DFT results

Within r2SCAN+rVV10 and r2SCAN, Ag2Al2Te3Se in C2 is found to have an electron Fröhlich parameter αe of 0.251, a polaron binding energy for electrons of 7.6 meV, a polaron-renormalized electron effective mass of 0.16 mₑ, a Fröhlich α (holes) of 0.432 and a hole-polaron binding energy Eb of 13 meV.
In experiments on KH2PO4 (I-42d), the density is 2.338 g/cm³ (tetragonal, specific gravity). Within r2SCAN meta-GGA, tetragonal KH2PO4 is found to have an E_above_hull of 10 meV atom⁻¹, an atomization energy per atom of 4.49 eV/atom and a ρ of 2.38 g/cm3.
Within r2SCAN meta-GGA, Nb5B4N2 in #71 is found to have a bulk elastic modulus of 301 GPa.
P on S's site next to Se on S's site in 2H-MoS2 in P63/mmc was studied in HSE06 hybrid DFT (remark: P_S–Se_S(-1) has its parts in two layers), where its binding energy Eb ((P_S-Se_S)^{-} formed from P_S^{-} + Se_S^{0}, positive = bound) equals 0.03 eV.
GaSb(001) covered by Mo was studied in r2SCAN with HSE06 band edges (remark: this method failed a lab check: a barrier's change between two contacts on one III–V crystal; this method failed a lab check: a barrier's change between two nitrides or other such compounds on Si or Ge), where its n-type Schottky barrier height equals 0.45 eV and its p-type Schottky barrier height equals 0.09 eV.
Within r2SCAN meta-GGA, Si(001) covered by LuSi, with Er segregation is found to have an interfacial energy σ of 0.76 J/m2.
PdNiO2 in #166 (double counting: following, bands: r2scan, kelvin: 600) was studied in r2SCAN+DMFT at 600 K, where its relative resistivity variation (assumed scattering rate 1/τ → 0.1/τ) equals 73 %.
Hg3Ni2La4 in #10 was studied in r2SCAN meta-GGA, where its ρλ product along the least favorable axis equals 24.8 ×10⁻¹⁶ Ω m².
FeCoCs2S4 in #70 was studied in r2SCAN+rVV10, where its electric field gradient Vzz at Cs equals -3.69 ×10²¹ V/m², its Cs quadrupolar asymmetry parameter ηQ equals 0.99, its abs(CQ) for Cs equals 0.306 MHz, its highest Cs NQR frequency equals 0.059 MHz, its electric field gradient Vzz at Co equals 10.5 ×10²¹ V/m² and its Co quadrupolar asymmetry parameter ηQ equals 0.45.
the orthorhombic ZrGe2(010)/rhombohedral YOF(0001) interface was studied in r2SCAN+rVV10 (remark: this method failed a lab check: work of separation), where its separation work equals 0.55 J/m2.
The boron–boron complex (BSi–BSi) in alpha-quartz SiO2 was studied in HSE06 hybrid DFT, where its binding energy Eb ((B_Si-B_Si)^{-} formed from B_Si^{-} + B_Si^{0}, positive = bound) equals 0.67 eV and its binding energy Eb ((B_Si-B_Si)^{2-} formed from B_Si^{-} + B_Si^{-}, positive = bound) equals -1.37 eV.
Experiment gives CuOHCl (P21/c) a bulk modulus of 49.2 GPa (monoclinic Phase-I, powder, 300 K, high-pressure synchrotron XRD). Within r2SCAN+rVV10, belloite (CuOHCl) is found to have a bulk elastic modulus of 52 GPa.
Within DFT (PBEsol), TaCoGe in P4/nmm (+1.5% uniaxial strain along [001], other dimensions held) is found to have a density of states within about 0.2 eV of the Fermi energy of 0.444 states/eV per atom, a strain-induced change in total energy of 3.858 meV atom⁻¹ and a uniaxial stress (tension positive) of 5.921 GPa.
Within HSE06 hybrid DFT, Ga2Al2NP3 in Cm (+2% biaxial strain in the (100) plane) is found to have an electron effective mass m* of 0.23 mₑ.
Within r2SCAN+U, Ni3PtO8B2 in #12 is found to have a stiffness coefficient c46 of -6.5 GPa.
Within r2SCAN+U, Ba2CeReO6 in C2/m is found to have a number of electrons in occupied 5d states per Re atom of 4.5, an occupied Re 5d band centre relative to the VBM of -4.24 eV, a number of electrons in occupied 2p states per O atom of 4.9 and an occupied O 2p band centre relative to the VBM of -4.53 eV.